Computed values

We ran PBE on Rh3Ga [#194] and found that its total magnetic moment per atom is 0.00 μB/atom.
When Mg2AgZn3 [#194] is calculated with r2SCAN, the density ρ is 5.86 g cm⁻³, the cohesive energy per atom is 1.95 eV atom⁻¹ and the DOS(EF) is 0.25 per eV per atom.
We ran HSE06 on stillwellite-type lead borophosphate and found that its calculated energy gap is 6.01 eV.
We ran r²SCAN+rVV10 on CsIr2P2(001) [#139] and found that its specific surface energy is 0.51 J/m^2.
We ran PBEsol on epsilon-TiH2 [I4/mmm] and found that its B0 is 151 GPa. In experiments on it, the bulk modulus is 142 GPa (powder, synchrotron X-ray diffraction to 90 GPa).
When HoNb21O54 [#3] is calculated with r2SCAN (remark: 4f moments left out), the total magnetic moment per atom is 0.00 μB/atom.
When fcc calcium [#225] is calculated with r2SCAN, the volume per atom is 43.2 Å³ per atom. When Ca (Fm-3m) is measured, the volume is 43.34 Å³/atom (diffraction).
When K2PdP2 [#63] is calculated with PBE, the density ρ is 3.01 g cm⁻³, the signed distance to the hull of all other phases (positive above) is -107 meV/atom and the cohesive energy per atom is 3.03 eV atom⁻¹. As measured, it has a density of 3.142 g/cm³ (K2PdAs2 type, X-ray).
We ran PBEsol on K2PtBr4 [P4/mmm] and found that its volume per atom is 33.1 Å³ per atom.
We ran LAK on a 2D slab of HfSn2S6 and found that its electron affinity χ is 5.44 eV.
We ran r2SCAN on Ra3PbO [#221] and found that its density ρ is 8.18 g cm⁻³, its signed distance to the hull of all other phases (positive above) is -34 meV/atom, its cohesive energy per atom is 3.42 eV atom⁻¹ and its DOS(EF) is 0.02 per eV per atom.
When Na3Au [Cmme] is calculated with PBEsol, the total magnetic moment per atom is 0.00 μB/atom.
We ran r2SCAN on Ac2Pt3Si [P6/mmm] and found that its signed distance to the hull of all other phases (positive above) is 35 meV/atom and its DOS(EF) is 0.62 per eV per atom.
We ran PET-OMAD-S (machine-learned potential) on Hf2Ge [#140] and found that its volume per atom is 18.8 Å³ per atom.
We ran r²SCAN+D4 on bismuth pentafluoride [#59] and found that its density ρ is 5.77 g cm⁻³. Measurements on BiF5 (I4/m) find a density of 5.55 g/cm³ (298 K).
We ran r2SCAN on TaWO4(110) [#109] (4.9 Å film) and found that its work function Φ is 4.65 eV.
When Th3GeC [#63] is calculated with r2SCAN, the density ρ is 10.60 g cm⁻³, the signed distance to the hull of all other phases (positive above) is 11 meV/atom, the cohesive energy per atom is 6.42 eV atom⁻¹ and the DOS(EF) is 0.64 per eV per atom.
We ran r2SCAN on Sm2CuIn3 [#25] and found that its density ρ is 8.00 g cm⁻³, its signed distance to the hull of all other phases (positive above) is 30 meV/atom and its DOS(EF) is 0.61 per eV per atom.
We ran the free ion's multiplets on uranium nitride bromide [#129] and found that its 300 K effective moment of the f-block ion in the free-ion limit is 3.7 μB.
We ran r2SCAN on BaPd2Pb3 [P6/mmm] and found that its volume per atom is 27.0 Å³ per atom.
We ran r2SCAN on Hf3Ni3Sb2As2 [#199] and found that its density ρ is 10.69 g cm⁻³ and its cohesive energy per atom is 5.09 eV atom⁻¹.
When SmTeBr [Pnma] is calculated with r2SCAN, the density ρ is 6.94 g cm⁻³ and the signed distance to the hull of all other phases (positive above) is 50 meV/atom.
We ran HSE06@PBE on ordered Ge0.25Si0.75O2 [#12] and found that its calculated energy gap is 5.54 eV.
When IrCuIn2 [#123] is calculated with PBEsol, the volume per atom is 16.5 Å³ per atom.
When Cs2MnI4 [#121] is calculated with r²SCAN+rVV10 (remark: the magnetic order is undecided), the site magnetic moment (max.) is 4.45 μB, the saturation magnetisation μ_0M_s is 0.18 T and the ferromagnetic stabilization energy relative to the lowest competing magnetic order is 0.0 meV per magnetic atom.
When antifluorite sodium telluride (at 1.5 GPa) is calculated with HSE06@PBE, the calculated minimum direct band gap is 3.044 eV.
We ran LDA force theorem on Cu5F14 [P-1] (transition: Curie) and found that its θCW (magnetic force theorem) is -151 K and its force-theorem magnon bandwidth is 302 meV.
When Pb2GaNbO6 [#36] is calculated with r2SCAN, the total magnetic moment per atom is 0.00 μB/atom.
We ran r2SCAN on HfWGa6 [#12] and found that its calculated energy gap is 0.00 eV.
When a 2D slab of indium monotelluride [#160] (1 layer) is calculated with PBE+D3(BJ), the calculated minimum direct band gap is 1.656 eV. As measured, InTe (P63/mmc) has a band gap of 1.8 eV (film, 2 layers, scanning tunnelling spectroscopy).
When K3CdAsSe [#26] is calculated with r2SCAN, the density ρ is 3.38 g cm⁻³ and the cohesive energy per atom is 2.36 eV atom⁻¹.
We ran r2SCAN on NaBaPtH5 [#44] and found that its static dielectric constant is 10.2.